DFT results

## ruthenium aluminide (RuAl) [R-3m, #166]
r²SCAN results
elastic modulus C33: 406.3 GPa
elastic modulus C44: 106.8 GPa
Poisson's ratio from the Hill-averaged bulk and shear moduli: 0.278
isotropic aggregate VP: 6.875 km/s
aggregate shear-wave velocity VS: 3.812 km/s
Debye temperature ΘD from the average sound velocity: 534.1 K
observed: RuAl (Pm-3m): Poisson's ratio = 0.28 (polycrystal, experimental column of Table 8)

## cadmium silicon phosphide chalcopyrite
vdW-DF-cx results
elastic modulus C33: 105 GPa
elastic modulus C44: 52.8 GPa
elastic modulus C66: 50.2 GPa

## MoHfVC3 [P-3m1, #164]
GGA-PBEsol results
elastic modulus C33: 557.8 GPa
elastic modulus C44: 238.6 GPa
Poisson's ratio from the Hill-averaged bulk and shear moduli: 0.221
isotropic aggregate VP: 7.777 km/s
aggregate shear-wave velocity VS: 4.655 km/s
Debye temperature ΘD from the average sound velocity: 704.8 K

## filled skutterudite Fe4PrP12
LAK results
elastic modulus C33: 316 GPa
elastic modulus C44: 124 GPa
elastic modulus C66: 124 GPa

## Bi2Ge3O9 [P63/m, #176]
revPBE+D3 results
elastic modulus C33: 74.2 GPa
elastic modulus C44: 25.5 GPa
elastic modulus C66: 41.2 GPa

## lanthanum zirconate pyrochlore
HSE results
elastic modulus C33: 288 GPa
elastic modulus C44: 95.1 GPa
elastic modulus C66: 95.1 GPa

## Sn3NiCa [I4mm, #107]
GGA-PBEsol results
elastic modulus C33: 96.98 GPa
elastic modulus C44: 10.66 GPa
directionally averaged bare plasma frequency: 4.223 eV
ωp (basal plane): 4.405 eV
c-axis Drude plasma frequency: 3.833 eV
product of resistivity and electron mean free path, averaged over directions: 19.95 10⁻¹⁶ Ω m²

## RhSeBr [P3m1, #156]
r2SCAN+rVV10 results
elastic modulus C33: 30.30 GPa
elastic modulus C44: 8.92 GPa
Poisson's ratio from the Hill-averaged bulk and shear moduli: 0.281

## gallium antimonide (GaSb)
r2SCANh results
elastic modulus C33: 90.1 GPa
elastic modulus C44: 46.9 GPa
elastic modulus C66: 46.9 GPa
observed: C44 = 43.3 GPa (zincblende, single crystal)

## L12 ScAl3 [Pm-3m]
LAK results
elastic modulus C33: 204 GPa
elastic modulus C44: 83.1 GPa
elastic modulus C66: 83.1 GPa

## PbFeO(BO3) [Pnma]
r2SCAN+rVV10 results
elastic modulus C33: 136 GPa
elastic modulus C44: 73.5 GPa
elastic modulus C66: 44.0 GPa

## Cd2TaTi3C2 [P3m1, #156], on the lattice of Ti3TaIn2C2
r²SCAN results
elastic modulus C33: 241.5 GPa
elastic modulus C44: 60.30 GPa
Poisson's ratio from the Hill-averaged bulk and shear moduli: 0.248
isotropic aggregate VP: 5.568 km/s
aggregate shear-wave velocity VS: 3.223 km/s
Debye temperature ΘD from the average sound velocity: 431.0 K

## Ga3BN2P2 [P-4m2]
GGA-PBEsol results
elastic modulus C33: 226.7 GPa
elastic modulus C44: 119.5 GPa
Poisson's ratio from the Hill-averaged bulk and shear moduli: 0.238
calculated Vickers hardness (empirical relation): 13.96 GPa
isotropic aggregate VP: 7.465 km/s
aggregate shear-wave velocity VS: 4.378 km/s

## W2Sr3O9 [R-3m, #166]
GGA-PBEsol results
elastic modulus C33: 195.0 GPa
elastic modulus C44: 52.36 GPa
Poisson's ratio from the Hill-averaged bulk and shear moduli: 0.271
isotropic aggregate VP: 5.398 km/s
aggregate shear-wave velocity VS: 3.026 km/s
Debye temperature ΘD from the average sound velocity: 429.4 K

## rock-salt PbSe [Fm-3m]
rVV10 results
elastic modulus C33: 121 GPa
elastic modulus C44: 16.5 GPa
elastic modulus C66: 16.5 GPa
observed: C44 = 16 GPa (cubic)

## ScZrZn4Ga2 [P-6m2]
GGA-PBEsol results
elastic modulus C33: 149.9 GPa
elastic modulus C44: 46.94 GPa
Poisson's ratio from the Hill-averaged bulk and shear moduli: 0.329
isotropic aggregate VP: 4.652 km/s
aggregate shear-wave velocity VS: 2.350 km/s
Debye temperature ΘD from the average sound velocity: 309.1 K